Computed values

We ran r2SCAN meta-GGA on the (112) surface of AgPtF6 (P-1) (ending in F over F and 4 F, from the bulk band edges) and found that its surface electron affinity (EA) is 7.98 eV. We ran r2SCAN meta-GGA on Sc2CuAl (Amm2) and found that its plasma frequency is 3.55 eV, its rms electron group velocity at EF is 3.59 ×10⁵ m/s, its electrical resistivity times electron MFP is 15.2 ×10⁻¹⁶ Ω m², its smallest intraband plasma frequency is 2.67 eV, its maximum plasma frequency is 4.71 eV and its ρλ product along the best axis is 9.73 ×10⁻¹⁶ Ω m². When Ba3V2Se3S4 (P63) is calculated with r2SCAN+rVV10, the formation energy from the elements is -1.76 eV per atom. We ran r2SCAN meta-GGA on a (110) slab of FeRhAl2 (Pmmn) and found that its electron work function is 4.79 eV. When YHf4Ni5 (P4/mmm) is calculated with PET-OMat-S (machine-learned potential), the elastic constant C44 is 36.03 GPa, the Hill-averaged Poisson ratio is 0.367, the vL (polycrystal) is 4.030 km/s, the transverse sound velocity vt of the polycrystalline aggregate is 1.848 km/s and the θD from elastic constants is 242.7 K. We ran HSE06 hybrid DFT on AgTaCl6 (R-3) (+0.75% biaxial strain in the (0001) plane) and found that its minimum optical phonon frequency ω_min at the Γ point (imaginary modes negative) is 29.11 cm-1. When vanadium replacing gallium in AgGaTeS (Cc) is calculated with the study of a defect in HSE06 (with r2SCAN+rVV10's lattice and size correction), the HSE06 acceptor ionisation energy of the defect, measured from the top of the valence band is 1.27 eV and the deepest defect level from the nearest band edge (HSE06) is 0.39 eV. When Cu3FeRh4O9 (P-6m2) is calculated with r2SCAN+U+rVV10, the formation energy from the elements is -0.98 eV per atom. When Sr2SF2 (P-3m1) is calculated with r2SCAN meta-GGA, the E_above_hull is 27 meV/atom, the cohesive energy (E_coh) is 5.16 eV per atom and the crystal density is 3.94 g/cc. We ran r2SCAN with HSE06 band edges on a PtZr/a-Al2O3 gate stack (remark: a learned potential made the glass; doubtful) and found that its p-type barrier height is 4.448 eV. When a phosphorus vacancy defect (v_P) in B2AsP (P-4m2) (growth conditions giving the lowest defect formation energy) is calculated with r2SCAN with HSE06 band edges (remark: further charges may be stable), the ΔEf(q = +1) with the Fermi energy at the VBM is 4.71 eV, the ΔEf(q = -1) with the Fermi energy at the VBM is 4.60 eV, the ΔEf(q = -2) with the Fermi energy at the VBM is 5.83 eV and the ΔEf(q = -3) with the Fermi energy at the VBM is 7.79 eV. When Li2SrPaCl8 (Cmmm) is calculated with HSE06 hybrid DFT, the calculated lowest direct bandgap is 3.29 eV. When Zr4PdNi (I422) is calculated with PET-OMat-S (machine-learned potential) (remark: without LO-TO splitting), the highest phonon wavenumber at q = 0 (without LO–TO splitting) is 226 cm-1. When CsMnBi (P4/nmm) is calculated with r2SCAN+rVV10, the maximum integrated spin magnetization within an atomic sphere is 4.38 μ_B. As measured, it has an ordered moment of 4.33 μB (powder, for Mn, 8.5 K, neutron diffraction). When Sr2RhAg (P4/mmm) is calculated with r2SCAN meta-GGA, the real part of the dielectric constant at a wavelength of 633 nm is -6.9 and the dielectric loss factor ε″ at 633 nm wavelength is 15. We ran r2SCAN meta-GGA on NaYP2S6 (P-1) and found that its one-dimensional root-mean-square displacement of yttrium at 0 K is 4.4 pm and its one-dimensional root-mean-square displacement of yttrium at 300 K is 10.9 pm.